Simulation summary

Task: estimate the r2SCAN result for monoclinic GaGeSc2 in P21/m.
Answer: plasma energy 3.55 eV, √⟨v_F²⟩ 3.86 ×10⁵ m/s, interconnect figure of merit ρλ 15.8 ×10⁻¹⁶ Ω m², smallest intraband plasma frequency 2.18 eV, plasma frequency along the direction where it is highest 4.96 eV and figure of merit ρλ along the optimal transport axis 8.22 ×10⁻¹⁶ Ω m²

Task: estimate the r2SCAN result for orthorhombic Al4NiPdY2 in Amm2.
Answer: number of 4d electrons per yttrium atom in filled states 2.1, Y 4d-band center vs. EF (occupied states) -2.18 eV, number of 3d electrons per nickel atom in filled states 8.9, Ni 3d-band center vs. EF (occupied states) -2.11 eV, number of 4d electrons per palladium atom in filled states 9.3 and Pd 4d-band center vs. EF (occupied states) -4.15 eV

Q: What does PBEsol give for hexagonal ZrSi2 (zirconium disilicide) in P6422?
A: The calculated band gap is 0.00 eV.
Experimentally, ZrSi2 (Cmcm) has a band gap of 0 eV (metallic, no gap).

Task: estimate the r2SCAN+rVV10 result for tetragonal CuInSe4Si in I-4 (temperature: 300 K).
Answer: lattice thermal conductivity κL 5.0 W m⁻¹ K⁻¹, isotopically pure lattice thermal conductivity 5.1 W m⁻¹ K⁻¹, κ_lat (grain size 100 nm) 2.5 W m⁻¹ K⁻¹, lattice thermal diffusivity (D_lat) 3.2 mm²/s, isochoric heat capacity per unit volume 1.56 MJ/(m³ K) and specific-heat-weighted anharmonic phonon linewidth in percent of frequency 1.7

Q: What does r2SCAN give for AgAuP3 in C2/m?
A: The average on-site force constant of Ag is 81 N/m, the average on-site force constant of Au is 111 N/m and the average on-site force constant of P is 212 N/m.

Task: estimate the r2SCAN and r2SCAN+rVV10 result for orthorhombic ordered InAs0.25P0.75 in Amm2 (remark: signs depend on the cell's orientation).
Answer: r42 -2.66 pm/V, r23 -2.65 pm/V, r51 2.61 pm/V, r13 2.59 pm/V and r33 -0.09 pm/V

Q: What does r2SCAN give for tetragonal BiCa2OSbSr2 in I4mm (ε = +2% along [001], all other strain components zero) (remark: without LO-TO splitting)?
A: The highest phonon wavenumber at q = 0 (without LO–TO splitting) is 294 cm⁻¹.

Task: estimate the HSE06 result for rhombohedral In2MgN2 in R-3m.
Answer: HSE06 hole complexity factor 19.5, HSE06 hole effective mass along the lightest direction 0.19 m_e, maximum effective mass of holes over all directions with the HSE06 hybrid functional 3.96 m_e, smallest HSE06 direct gap between the top two valence bands near the band edge 0.38 eV, assured valence-band Fermi surface complexity factor Nv*K* from HSE06 19.5 and assured HSE06 hole DOS effective mass 3.82 m_e

Q: What does r2SCAN give for LaCoZn2 in Cmcm?
A: The bulk resistivity times mean free path along the axis where the product is largest is 37.6 ×10⁻¹⁶ Ω m².

Task: estimate the r2SCANh result for tetragonal Ag2MgSiTe4 in I-4.
Answer: calculated Eg^dir 1.88 eV, calculated band gap in the presence of spin-orbit coupling 1.69 eV, mass per unit volume 5.18 g/cm^3 and formation energy ΔEcp relative to the most competing phases 3 meV/atom

Q: What does LDA give for cubic perovskite barium zirconium oxide?
A: The static dielectric constant κ is 71.5.
As measured, BaZrO3 (Pm-3m) has a static permittivity of 36 (cubic perovskite, ceramic, 300 K, dielectric spectroscopy).

Q: What does r2SCAN+rVV10 give for orthorhombic CaInK2Sb2 in Ibam?
A: The electric field gradient Vzz at Sb is 23.2 ×10²¹ V/m², the (Vxx − Vyy)/Vzz at the Sb site is 0.92, the unsigned quadrupole coupling constant (QCC) of Sb is 304 MHz and the highest zero-field quadrupole resonance frequency of the Sb nuclei is 81.5 MHz.

Q: What does r2SCAN give for orthorhombic Nb2Ni4O9 in Pbcn?
A: The calculated Eg^dir is 1.99 eV.

Q: What does HSE06 give for rhombohedral RbGeCl3 (rubidium germanium trichloride) in R-3?
A: The CBM effective mass is 0.92 m_e.

Task: estimate the PBEsol result for rhombohedral Sc5Se4 in R-3m.
Answer: modulus of rigidity (G) 46 GPa and Young's modulus E 116 GPa

Q: What does r2SCAN give for the (107) surface plane of tetragonal Co3Fe2 in I4/mmm?
A: The specific surface energy is 2.81 J/m2.

Task: estimate the r2SCAN+rVV10 result for WSi2N4 monolayer contacted by AuAl2 (111).
Answer: unrelaxed work of adhesion 0.316 J/m2, monolayer–substrate separation 3.30 Å, work function Φ of the contact 4.35 eV and sheet-induced vacuum level shift -0.500 eV

Q: What does r2SCAN give for tetragonal AsNb5Si2 in I4/mcm?
A: The bulk modulus B is 201 GPa.

Q: What does r2SCAN+rVV10 give for monoclinic Bi7Sb in Cm?
A: The mean Bader basin volume V_Bader of Bi is 35.0 Å^3 and the mean Bader basin volume V_Bader of Sb is 35.1 Å^3.

Q: What does r2SCAN give for tetragonal PdRhSn2Sr in P4/nmm?
A: The interband contribution to ε2 at 0.5 eV is 25, the interband contribution to ε2 at 0.75 eV is 46, the interband contribution to ε2 at 1 eV is 38, the interband contribution to ε2 at 1.25 eV is 34, the interband contribution to ε2 at 1.5 eV is 24 and the interband contribution to ε2 at 2 eV is 14.

Task: estimate the r2SCAN result for double perovskite Ba2ErO6Sb.
Answer: CBM effective mass 0.41 m_e

Task: estimate the r2SCAN result for cubic Mg2NRh6 in Fm-3m.
Answer: CIE 1976 lightness 82, redness (a*) 4, CIELAB b* 9 and CIELAB chroma 10

Q: What does r2SCAN give for LiNbO3-type PbZnO3 in R3c?
A: The mean Bader basin volume V_Bader of Pb is 14.2 Å^3, the mean Bader basin volume V_Bader of Zn is 9.2 Å^3 and the mean Bader basin volume V_Bader of O is 12.5 Å^3.

Task: estimate the r2SCAN+rVV10 with HSE06 band edges result for the Sb_Se defect in orthorhombic Ge4Se9 in Pca21 (4a site (0.15, 0.34, 0.48), most favorable growth conditions for the defect).
Answer: formation energy (EF = Eg/2) 2.01 eV